Calculated properties

Compound; Symmetry; Case; Theory; Remark; Result; experiment
MoFe2Ni; I-4m2, #119; -; r2SCAN meta-GGA; -; "energy above the hull (EAH) 204 meV per atom; cohesive energy of the solid 4.76 eV atom⁻¹; DOS at EF 0.59 per eV per atom; band value of the electronic specific heat coefficient 5.52 mJ/(mol K²); ρ 9.08 g/cm³"; -
Mo3S4Se2; P3m1, #156; constrained to the Zr3S4Se2 lattice; PBEsol+DMFT; -; γel 48.006 mJ/(mol K²); -
Ti4IrSb2; I4/mcm; -; r2SCAN meta-GGA; -; "energy above the hull (EAH) 55 meV per atom; cohesive energy of the solid 5.06 eV atom⁻¹; DOS at EF 0.47 per eV per atom; band value of the electronic specific heat coefficient 7.77 mJ/(mol K²); ρ 7.58 g/cm³; energy of formation including the spin-orbit interaction -0.643 eV atom⁻¹"; -
Sn5O2(PO4)2; P-1, #2; -; r2SCAN meta-GGA; -; "S_vib(50 K) 60 J/(mol K); S_vib(100 K) 148 J/(mol K); S_vib(200 K) 296 J/(mol K); S_vib(298 K) 410 J/(mol K); S_vib(600 K) 654 J/(mol K); S_vib(1000 K) 858 J/(mol K)"; -
RhPtNi2; P4mm; (110) surface, 3.8 Å film; PBEsol+DMFT; -; γel 37.836 mJ/(mol K²); -
Mg2Au6Sn; C2/m, #12; -; r2SCAN meta-GGA; -; "energy above the hull (EAH) 62 meV per atom; cohesive energy of the solid 3.34 eV atom⁻¹; DOS at EF 0.25 per eV per atom; band value of the electronic specific heat coefficient 5.31 mJ/(mol K²); ρ 13.76 g/cm³; energy of formation including the spin-orbit interaction -0.314 eV atom⁻¹"; -
Fe3Co; Cmmm, #65; -; r2SCAN meta-GGA; -; "isochoric heat capacity CV at T = 50 K 9.6 J/(mol K); isochoric heat capacity CV at T = 100 K 43.6 J/(mol K); isochoric heat capacity CV at T = 200 K 78.8 J/(mol K); isochoric heat capacity CV at T = 298 K 89.6 J/(mol K); isochoric heat capacity CV at T = 600 K 97.2 J/(mol K); isochoric heat capacity CV at T = 1000 K 98.8 J/(mol K)"; -
LaZr2Fe9; R-3m; -; r2SCAN meta-GGA; -; "energy above the hull (EAH) 63 meV per atom; cohesive energy of the solid 4.82 eV atom⁻¹; DOS at EF 0.56 per eV per atom; band value of the electronic specific heat coefficient 15.8 mJ/(mol K²); ρ 7.54 g/cm³"; -
SrPd2AsP; I4/mmm, #139; -; r2SCAN meta-GGA; -; "energy above the hull (EAH) 22 meV per atom; cohesive energy of the solid 4.11 eV atom⁻¹; DOS at EF 0.36 per eV per atom; band value of the electronic specific heat coefficient 4.30 mJ/(mol K²); ρ 7.03 g/cm³"; -
Ti2Ta4Ge3C3; C2/c, #15; -; r2SCAN meta-GGA; -; "energy above the hull (EAH) 0.0 meV per atom; cohesive energy of the solid 6.97 eV atom⁻¹; DOS at EF 0.51 per eV per atom; band value of the electronic specific heat coefficient 14.5 mJ/(mol K²); ρ 10.75 g/cm³; energy of formation including the spin-orbit interaction -0.664 eV atom⁻¹"; -
Ta5Ru3; Cmmm, #65; -; r2SCAN meta-GGA; -; "energy above the hull (EAH) 14 meV per atom; cohesive energy of the solid 7.69 eV atom⁻¹; DOS at EF 0.50 per eV per atom; band value of the electronic specific heat coefficient 9.44 mJ/(mol K²); ρ 15.53 g/cm³; energy of formation including the spin-orbit interaction -0.365 eV atom⁻¹"; -
Zr2Ir; I4/mcm, #140; -; r²SCAN+DMFT at 600 K with a fixed double counting, paramagnetic; -; "DMFT spectral gap in the paramagnetic state 0.0 eV; DMFT quasiparticle mass enhancement m*/mb 1.00; Sommerfeld coefficient γ per formula unit from DMFT 7.5 mJ/(mol K²); highest DMFT-calculated instantaneous local moment along the quantization axis 1.31 μ_B; largest persistent on-site moment along one axis in the paramagnetic DMFT solution 0.00 μ_B"; band gap 0 eV (a metal, no gap), Sommerfeld coefficient 17.4 mJ/(mol K²) (by heat capacity, on a polycrystal)
Ba2SrTaO6; P2_1/c, #14; -; r2SCAN meta-GGA; -; "energy above the hull (EAH) 77 meV per atom; cohesive energy of the solid 6.08 eV atom⁻¹; DOS at EF 0.42 per eV per atom; band value of the electronic specific heat coefficient 9.9 mJ/(mol K²); ρ 6.46 g/cm³; energy of formation including the spin-orbit interaction -2.989 eV atom⁻¹"; -
FeZn8; I4/mmm; -; r2SCAN meta-GGA; -; "energy above the hull (EAH) 39 meV per atom; cohesive energy of the solid 1.80 eV atom⁻¹; DOS at EF 0.25 per eV per atom; band value of the electronic specific heat coefficient 5.22 mJ/(mol K²); ρ 7.83 g/cm³"; -
HoNiSb2; P4/nmm, #129; -; r2SCAN meta-GGA; 4f levels left out; "energy above the hull (EAH) 66 meV per atom; DOS at EF 0.53 per eV per atom; band value of the electronic specific heat coefficient 5.04 mJ/(mol K²); ρ 8.87 g/cm³; energy of formation including the spin-orbit interaction -0.740 eV atom⁻¹"; -
La3Cu4Au2; C2/m, #12; -; r2SCAN meta-GGA; -; "energy above the hull (EAH) 17 meV per atom; cohesive energy of the solid 4.27 eV atom⁻¹; DOS at EF 0.62 per eV per atom; band value of the electronic specific heat coefficient 13.14 mJ/(mol K²); ρ 8.95 g/cm³; energy of formation including the spin-orbit interaction -0.480 eV atom⁻¹"; -